First-principles data

DFT-r2SCAN run on Ag₂HfS₂Se in C2/m, monoclinic finished: volume = 23 Å³ per atom
DFT-r2SCAN run on BiNi2O4 in Fd-3m finished: volume = 12 Å³ per atom
DFT-PBEsol run on Nb₆Pt₃CuNi₂ in C2/m, monoclinic finished: volume = 15 Å³ per atom
r2SCAN+rVV10 run on C₇H₁₂INO in P1̄, triclinic finished: volume = 9 Å³ per atom [experiment: volume 9.99 Å³/atom (293 K, diffraction)]
DFT-r2SCAN run on Na₃Dy₃HfS₈ in R3̄m, rhombohedral finished: volume = 24 Å³ per atom
BLYP run on Sr₂CuO₂Br₂ in I4/mmm, tetragonal (remark: it relaxed far from the starting structure) finished: volume = 33 Å³ per atom [experiment: volume 19.50 Å³/atom (diffraction)]
DFT-r2SCAN run on Zr₆NbZn₅ in Immm, orthorhombic finished: volume = 19 Å³ per atom
r2SCAN+rVV10 run on YZrSb in P4/nmm, tetragonal finished: volume = 25 Å³ per atom
DFT-HSE06 run on Sr₄Pt in P2/m, monoclinic finished: volume = 47 Å³ per atom
TM run on MgHf₃N₄ in Pm3̄m, cubic finished: volume = 11 Å³ per atom
DFT-PBEsol run on HfNbN2 in Fd-3m finished: volume = 11 Å³ per atom
vdW-DF-cx run on K₂Na₂OSe in P4mm, tetragonal finished: volume = 23 Å³ per atom
r2SCAN+rVV10 run on C13H12Cl2O5 in P21 finished: volume = 10 Å³ per atom
DFT-PBEsol run on TaNbAsP in Cm finished: volume = 16 Å³ per atom
DFT-r2SCAN run on Sc₂InYN₄ in Cmmm, orthorhombic finished: volume = 13 Å³ per atom
HISS run on Au₈Sn₂SiGeSb₄ in C2/m, monoclinic finished: volume = 22 Å³ per atom
r2SCAN+U run on Mn₂CrNpO₈ in Cmm2, orthorhombic finished: volume = 11 Å³ per atom
DFT-PBEsol run on V₂SnSb in Pmmm, orthorhombic, SL with (m, n) = (1, 1) finished: volume = 19 Å³ per atom
DFT-r2SCAN run on Sc₂MnPdC in P4/mmm, tetragonal finished: volume = 16 Å³ per atom
DFT-r2SCAN run on Mg₃Ag₅Sn in P6₃/mcm, hexagonal finished: volume = 19 Å³ per atom
MACE-MPA-0 (machine-learned potential) run on GaAlBP3 in P3m1 finished: volume = 18 Å³ per atom
DFT-r2SCAN run on CaRhGe in P4/nmm finished: volume = 20 Å³ per atom
r2SCAN-L run on Ni₅Ag₃In₄ in P3m1, trigonal finished: volume = 16 Å³ per atom
PET-OMat-S (machine-learned potential) run on Ti₂Nb₂Ru in I4/mmm, tetragonal finished: volume = 16 Å³ per atom